The electron affinity of boron is 0.28 eV. The electron affinity of carbon is 1.26 eV. What is the electron affinity of nitrogen? It is zero or negative, since the atom doesn't bind an extra electron. The element oxygen has an electron affinity of 1.46 eV.